Calculated properties

crystal & symmetry & system & experiment & method & remark & result \\
\hline
NbSi2 on diamond(111) & - & - & - & DFT (r2SCAN) & - & areal energy density of the interface 3.08 J m-2 \\
Ta-Mo-Ru-Pt compound TaMoRuPt & Pmmm & - & - & DFT (r2SCAN) & metallic, and in good metals electrons carry most of the heat & electronic thermal conductivity κe at 300 K estimated using the Wiedemann-Franz law 59 W/(m·K); K/μ 2.14; longitudinal wave velocity 5.45 km s⁻¹; shear sound velocity 2.93 km s⁻¹; mean acoustic wave velocity 3.27 km s⁻¹; θD 391 K; minimum lattice thermal conductivity 1.0 W/(m·K) \\
Cl_i at the SiO₂/Si(001) interface (rough interface model) & - & 2D concentration of 0.84×10¹⁴ atoms per cm² & - & DFT (r2SCAN) & another sort of site lies lower; an idealized interface; this method failed its lab check & solute segregation energy ΔE_seg referenced to a bulk-like site in Si -2.34 eV; upward shift of the SiO₂ band edges relative to silicon caused by the dopant -0.16 eV \\
Co-Pd-Cu compound Co₂Pd₆Cu & Fmmm & - & - & DFT (r2SCAN) & - & net spin moment 0.65 μ_B/atom \\
Pnma Nb2C(100) on I41md NbP(101) & - & - & - & r2SCAN+rVV10 & - & separation work 3.59 J m-2; shortest film–substrate distance 2.33 Å; work function difference (film minus the substrate) -1.95 eV \\
GdAgOS & P4/nmm & on the lattice of GdAgOSe & - & DFT (PBEsol) & - & average nearest-neighbor distance ⟨dNN⟩ 2.489 Å; average S-site bond length (4 nearest neighbors) 2.696 Å \\
Mg3BeAl8O16 & P63mc & - & - & hybrid DFT (HSE06) & - & theoretical direct band gap 7.27 eV; theoretical band-gap energy (incl. SOC) 7.26 eV \\
single-layer tungsten diselenide/iridium(110) & - & - & - & r2SCAN+rVV10 & - & unrelaxed work of separation W_sep 1.31 J m-2; monolayer–substrate separation 2.37 Å; contact work function 4.98 eV \\
ordered Mg₀.₅Zn₀.₅TiO₃ & R3 & - & - & DFT (r2SCAN) & - & pressure dependence ∂νi/∂P of the highest-frequency vibration 3.7 cm-1/GPa; −d ln ω_max/d ln V 0.96; γ_min for phonon modes with ω ≥ 50 cm-1 0.85; bulk modulus B 183 GPa \\
K₂P₂O₅F₂ & C2/c & - & - & DFT (r2SCAN) & - & square root of the per-axis mean-square displacement (MSD) of K at 0 K 0.064 Å; square root of the per-axis mean-square displacement (MSD) of P at 0 K 0.051 Å; square root of the per-axis mean-square displacement (MSD) of O at 0 K 0.072 Å; square root of the per-axis mean-square displacement (MSD) of F at 0 K 0.077 Å \\
bismuth nickel niobium oxide (BiNiNbO₅) & P1̄ & - & - & r2SCAN+U & - & magnitude of CQ(Ni) 5.68 MHz; highest nuclear quadrupole resonance frequency of nickel 2.91 MHz; principal EFG component Vzz at the Nb site -5.03 ×10²¹ V/m²; Nb quadrupolar asymmetry parameter ηQ 0.83; magnitude of CQ(Nb) 38.9 MHz; highest nuclear quadrupole resonance frequency of niobium 6.11 MHz \\
Zr₄CS₅ & C2/m & - & - & DFT (r2SCAN) & - & nearest-neighbour bond length d(Zr–C) 2.35 Å; nearest-neighbour bond length d(Zr–S) 2.52 Å \\
BaMgS2 & Pnma & - & - & r2SCAN+rVV10 & - & rigidity modulus 23.5 GPa; Young modulus 60.5 GPa; Poisson's ratio 0.29; density 3.60 g/cm³; K 46.3 GPa; Ranganathan–Ostoja-Starzewski anisotropy index 1.5 \\
rubidium silver niobium selenide (Rb₂AgNbSe₄) & Fddd & - & - & r2SCAN+rVV10 & - & formation energy from the elements -1.08 eV/atom \\
Na2Ti3O7-type Ti₃Li₂O₇ & - & tantalum substitutional on titanium (Ta_Ti) (site 3 of 3), on 1 of 12 sublattice sites & - & DFT (PBEsol) & - & substitution energy 1.42 eV \\
ScBa₂O₃F & P4/nmm & - & - & r2SCAN shifted to the HSE06 gap & - & photon energy hν at the 1 per micron onset of direct absorption 5.74 eV; theoretical absorption onset energy minus bandgap 0.74 eV; photon energy hν at the 10 per micron onset of direct absorption 6.05 eV; direct absorption coefficient at 589 nm 0.00 per μm; η_max of an ideal 0.5 μm thick solar cell (direct transitions only) 0.0 % \\
Mn3Nb6O11 & P-3m1 & at 300 K & - & r2SCAN+U & - & a-axis phonon thermal conductivity κph 13 W/(m·K); b-axis lattice thermal conductivity 13 W/(m·K); κph ∥ c 11 W/(m·K) \\
alpha-GeTe & R3m & - & shear modulus 23.4 GPa (ultrasonic pulse-echo time of flight), Young's modulus 58.5 GPa (rhombohedral, ceramic, 300 K, derived from ultrasonic sound velocities) & r2SCAN+rVV10 & - & rigidity modulus 29 GPa; Young modulus 68 GPa \\
SnInSbS & R3m & - & - & r2SCAN+rVV10 & - & bulk elastic modulus 39 GPa \\
glassy In-Hf-Zr-O (cation ratio In:Hf:Zr = 50:26:24) & - & - & - & r2SCAN+rVV10 & a learned potential made the glass; this method failed its lab check; its conductivities tend to be low & vibrational thermal conductivity at 100 K in the Allen–Feldman model 0.443 W/(m·K); vibrational thermal conductivity at 150 K in the Allen–Feldman model 0.604 W/(m·K); vibrational thermal conductivity at 200 K in the Allen–Feldman model 0.721 W/(m·K); vibrational thermal conductivity at 250 K in the Allen–Feldman model 0.803 W/(m·K); vibrational thermal conductivity at 400 K in the Allen–Feldman model 0.930 W/(m·K); vibrational thermal conductivity at 500 K in the Allen–Feldman model 0.968 W/(m·K) \\
Sn2GeTe3 & P-3m1 & - & - & r2SCAN+SOC & - & valence-band spin splitting Δv 0.00 meV; valence-band linear Rashba/Dresselhaus spin-splitting coefficient 0.00 eV Å; spin splitting ΔCB 0.00 meV; spin-splitting parameter α of the conduction band 0.00 eV Å \\
Sr3TaN3 & P63/m & - & - & r2SCAN shifted to the HSE06 gap & - & n(E ⊥ c) at 589 nm 2.77; refractive index along the c axis at 589 nm 1.58 \\
Si2MoWO10 & P-1 & - & - & SCAN+rVV10 & - & cell volume per atom 12.3 A^3/atom \\
barium aluminum arsenide (Ba₅Al₂As₆) & Pbam & - & - & r2SCAN+rVV10 & - & pressure coefficient of the band gap dE_g/dP -3.1 meV/GPa; theoretical volume deformation potential of the band gap aV 0.13 eV; theoretical volume deformation potential of the minimum direct band gap 0.11 eV; K 41.8 GPa \\